First-principles data

Cs2O (Pnnm) by PBE → average volume per atom 36.0 Å^3/atom; vs experiment: Cs2O (R-3m): volume 33.10 Å³/atom (diffraction)
alpha-ThSi2-type LaSi₂ by r2SCAN (remark: doubtful; without LO-TO splitting) → maximum zone-center phonon frequency (no LO-TO splitting) 417 cm^-1
orthorhombic GaGeP (Pmn2₁, orthorhombic) by r2SCAN → conduction-band density of states effective mass 0.98 m_e, electron effective mass in the lightest direction 0.22 m_e, m*_e along the heaviest axis 0.28 m_e, vertical energy gap from the conduction band edge to the next band up 0.00 eV, DOS effective mass m_d* for holes 0.42 m_e, hole effective mass in the lightest direction 0.08 m_e
trigonal ordered Ga₀.₅Al₀.₅N (P3m1, trigonal), under biaxial strain of +3% in the (0001) plane, other dimensions fixed by PBEsol → strain energy per atom 28.02 meV per atom, mean biaxial stress (tension positive) 13.01 GPa
tetragonal ordered AgAl₀.₅Ga₀.₅Se₂ (I4̄, tetragonal) by LDA → Debye temperature from elastic constants 224.2 K
hexagonal Ba(OH)Br (P6₃mc, hexagonal) by r2SCAN → formation energy -2.20 eV/atom
tetragonal AlFeCo₂ (P4/mmm, tetragonal) by PBEsol → density of states within about 0.4 eV of the Fermi energy 0.544 states/eV per atom, spin polarisation of the electronic states near the Fermi level -7.77 %, maximum local spin moment 2.678 Bohr magnetons; vs experiment: CoFe0.5Al0.5 (Pm-3m): ordered moment 2.68 μB (film, 10 nm, for Fe, 300 K, XMCD sum rules)
orthorhombic TlMnCl₃ (Pnma, orthorhombic) by r²SCAN+U → maximum local moment m_max 4.47 Bohr magnetons, net magnetization 0.00 T, energy change from FM to the most stable non-FM ordering -35 meV per magnetic atom; vs experiment: TlMnCl3 (phase not stated): ordered moment 4.7 μB (for Mn, 4.2 K, neutron diffraction)
Sc₂Se₂Te, sheet by PBEsol → unit cell dimension a 3.938 Å, geometric thickness (center to center of the outermost atoms) 6.452 Å
tetragonal IrHg (P4/mmm, tetragonal) by r2SCAN → formation energy 0.64 eV/atom
hexagonal Ba₆SnN₂Te (P6̄m2, hexagonal) by HSE06 → calculated direct gap E_g^dir 0.85 eV
CsScO2 (I-42d) by PBEsol (remark: without LO-TO splitting) → maximum zone-center phonon frequency (no LO-TO splitting) 745 cm^-1
tetragonal ZrHfCN (P4/mmm, tetragonal) by PET-OMat-S (machine-learned potential) → lowest Γ-point phonon frequency excluding acoustic modes (imaginary reported as negative) 182.1 cm^-1
cubic Ca₃Fe₂Ge₃O₁₂ (Ia3̄d, cubic) by r²SCAN+U → shear modulus G 76 GPa, E 194 GPa
rock-salt CuCl by MACE-MPA-0 (machine-learned potential) → formation energy -0.30 eV/atom; vs experiment: CuCl (F-43m): formation enthalpy -134 kJ/mol (298.15 K)
tetragonal NaFeN (P4/nmm, tetragonal) by r2SCAN → volumetric mass density 4.31 g/cc, atomisation energy per atom 3.50 eV/atom, total DOS at the Fermi energy 0.09 per eV per atom